Computed values

We ran r2SCAN meta-GGA on Sm₂SnS₅ (Pbam) (for T = 600 K) and found that its lattice thermal conductivity along the a axis is 1.2 W/m-K, its lattice thermal conductivity along [010] is 1.7 W/m-K and its lattice thermal conductivity along [001] is 2.3 W/m-K.
When Ca₂MnZrO₆ (P2₁/c) is calculated with r2SCAN+U, the max. phonon frequency is 782 cm⁻¹, the mean vibrational frequency is 351 cm⁻¹, the Debye temperature from the mean phonon frequency is 674 K, the largest frequency gap in the phonon band structure is 130 cm⁻¹, the zero-point vibrational energy (ZPVE) is 65.3 meV per atom and the specific heat at constant volume at 298 K is 0.600 J/g·K.
When CrPdAl₂ (P4/mmm) is calculated with r2SCAN meta-GGA, the Cr 3d orbital occupancy per atom is 5.2, the band center ε_3d − E_F of occupied Cr states is -2.32 eV, the Pd 4d orbital occupancy per atom is 9.3, the band center ε_4d − E_F of occupied Pd states is -4.10 eV, the Al 3p orbital occupancy per atom is 2.2 and the band center ε_3p − E_F of occupied Al states is -3.99 eV.
When Hg₃Zn₃Se₄S₂ (I4̄2d) is calculated with r2SCAN meta-GGA, the G-modulus is 22 GPa and the Young's modulus is 58 GPa.
We ran r2SCAN meta-GGA on Nb5Ge3 (I4/mcm) and found that its atomic volume is 16.7 Å^3/atom.
We ran HSE06 hybrid DFT on the point defect Ag_Cu in Cu₂CdSiSe₂Te₂ (Fmm2) (10% Ag doping) and found that its theoretical widest gap in the density of states around E_F is 1.175 eV and its theoretical highest occupied to lowest unoccupied eigenvalue gap is 1.175 eV.
We ran r2SCAN+rVV10 on SrPb2MgCl8 (P2/m) and found that its EFG V_zz (Mg) is 0.161 ×10²¹ V/m², its (V_xx − V_yy)/V_zz at the Mg site is 0.99, its Mg NQCC (absolute value) is 0.772 MHz and its maximum magnesium nuclear quadrupole resonance (NQR) frequency is 0.205 MHz.
We ran r2SCAN meta-GGA on thallium(I) metavanadate (TlVO₃) (Pbcm) and found that its r2SCAN high-frequency relative permittivity is 4.29.
When CuPdSe₄ (P2/c) is calculated with r2SCAN meta-GGA, the atomic volume is 20.5 Å^3/atom.
When Cs3CeY2Se6 (C2/m) is calculated with r2SCAN+rVV10, the ΔE_hull is 3 meV per atom, the atomisation energy per atom is 4.67 eV per atom and the ρ_calc is 5.00 g cm⁻³.
We ran r2SCAN+rVV10 on Na3YBi2Se6 (C2/m) and found that its EFG V_zz (Y) is 0.53 ×10²¹ V/m², its (V_xx − V_yy)/V_zz at the Y site is 0.35, its EFG V_zz (Bi) is -1.20 ×10²¹ V/m², its (V_xx − V_yy)/V_zz at the Bi site is 0.09, its Bi NQCC (absolute value) is 12.2 MHz and its maximum bismuth nuclear quadrupole resonance (NQR) frequency is 2.04 MHz.
We ran r2SCAN+rVV10 on LiYCdCl₆ (P3̄1c) and found that its ΔE_hull is 28 meV per atom, its atomisation energy per atom is 3.81 eV per atom and its ρ_calc is 3.21 g cm⁻³.
When Zn₅Te₄S (Imm2) is calculated with r2SCAN+rVV10, the G-modulus is 27 GPa and the Young's modulus is 69 GPa.
We ran r2SCAN+SOC on the neutral point defect V_Si (site 2 of 3) in SrLaSi₃ (Cmcm) (30-atom supercell) and found that its DOS within ~0.4 eV of E_F is 0.443 states/eV per atom.
We ran r2SCAN meta-GGA on Pt₃AuZn₂ (P4/mmm) and found that its imaginary part of the interband dielectric function at 3 eV is 10 and its imaginary part of the interband dielectric function at 5 eV is 5.6.
When YMg₁₀Ag₂(131) surface (Fmmm) is calculated with r2SCAN meta-GGA, the specific surface energy is 0.91 J/m².
When TlSr₂PuBr₈ (P2/m) is calculated with r2SCAN+U, the absolute local spin moment on Pu including SOC is 4.65 μB and the total spin magnetic moment with spin-orbit coupling is 4.86 μB per formula unit.
Measurements on CH7N7O4 (Pc) at ambient pressure find a volume of 9.59 Å³/atom (293 K, diffraction). We ran rVV10 on CH₇N₇O₄ (Pc) (P = 4 GPa) and found that its atomic volume is 7.9 Å^3/atom.
When W₂Pt₂AgAu (Imma) is calculated with DFT (PBEsol), the DOS within ~0.4 eV of E_F is 0.418 states/eV per atom and the energy of mixing ΔE_mix (reference states: WPtAg and WPtAu, both in space group P4/nmm) is -12.74 meV per atom.
When Tl₂SiSTe₂ (I4mm) is calculated with PET-OMat-S (machine-learned potential) (remark: without LO-TO splitting), the maximum zone-center phonon frequency (no LO-TO splitting) is 499 cm⁻¹.
When CuZnF₆ (R3̄) is calculated with r2SCAN meta-GGA, the Cu 3d orbital occupancy per atom is 8.6, the band center ε_3d − E_F of occupied Cu states is -3.92 eV, the Zn 3d orbital occupancy per atom is 9.8, the band center ε_3d − E_F of occupied Zn states is -4.04 eV, the F 2p orbital occupancy per atom is 5.6 and the band center ε_2p − E_F of occupied F states is -2.36 eV.
When Ag₈Hg₃FeGe₄O₁₆ (Imm2) is calculated with r2SCAN meta-GGA, the formation energy from the elements is -0.86 eV per atom.
When Sr₂Fe₂BiAsN (Cm) (1/1 superlattice) is calculated with r2SCAN meta-GGA (remark: not the ground state; doubtful), the atomic volume is 20.4 Å^3/atom.
When W2AlPt (Pmmm) is calculated with LAK (remark: doubtful: it includes the strain energy of another functional's geometry), the formation energy from the elements is -0.12 eV per atom.
When K₈SnSb₄ (Fd3̄m) is calculated with r2SCAN+rVV10, the B_0 is 16 GPa.
We ran r2SCAN with HSE06 band edges on the point defect V_Na in NaBa₄Sb₃O₁₂ (Im3̄m) (remark: further charges may be stable) and found that its number of unpaired electrons per defect of charge 0 is 1 and its number of unpaired electrons per defect of charge -1 is 0.00.
In experiments on InAs (F-43m), the linear thermal expansion coefficient is 5.2 10⁻⁶/K. When 2H-indium(III) arsenide is calculated with r2SCAN+rVV10, the mean linear expansion coefficient α at 100 K is 2.1 10⁻⁶/K, the mean linear expansion coefficient α at 200 K is 4.4 10⁻⁶/K, the mean linear expansion coefficient α at room temperature is 5.0 10⁻⁶/K, the mean linear expansion coefficient α at 400 K is 5.2 10⁻⁶/K, the mean linear expansion coefficient α at 500 K is 5.3 10⁻⁶/K and the mean linear expansion coefficient α at 700 K is 5.4 10⁻⁶/K.
We ran r2SCAN+U on NaWO₃ (Pm3̄m) and found that its optical reflectivity R at 450 nm is 6 %, its optical reflectivity R at 550 nm is 69 %, its optical reflectivity R at 633 nm is 75 % and its optical reflectivity R at 650 nm is 76 %.
We ran r2SCAN meta-GGA on BaSr3Ge2 (Pmc21) and found that its Ba 5p orbital occupancy per atom is 6.0, its occupied Ba 5p band centre relative to the VBM is -13.96 eV, its Ge 4s orbital occupancy per atom is 1.7, its occupied Ge 4s band centre relative to the VBM is -7.17 eV, its Ge 4p orbital occupancy per atom is 4.4 and its occupied Ge 4p band centre relative to the VBM is -0.92 eV.
When W₂IrNi (P4/mmm) is calculated with DFT (PBEsol), the elastic constant C13 is 240.8 GPa, the elastic constant C33 is 449.6 GPa, the elastic constant C44 is 198.7 GPa, the Poisson's ratio (Hill) is 0.296, the polycrystalline longitudinal sound velocity is 5.306 km s⁻¹ and the polycrystalline transverse sound velocity is 2.854 km s⁻¹.
When Hg₃MgS₄ (P4̄3m) is calculated with PET-OMAD-S (machine-learned potential) (remark: without LO-TO splitting), the maximum zone-center phonon frequency (no LO-TO splitting) is 327 cm⁻¹.
When Y₃CoSi₂ (Pnma) is calculated with r2SCAN meta-GGA, the Y 4d orbital occupancy per atom is 2.1, the band center ε_4d − E_F of occupied Y states is -1.95 eV, the Co 3d orbital occupancy per atom is 7.9, the band center ε_3d − E_F of occupied Co states is -1.80 eV, the Si 3p orbital occupancy per atom is 3.2 and the band center ε_3p − E_F of occupied Si states is -2.24 eV.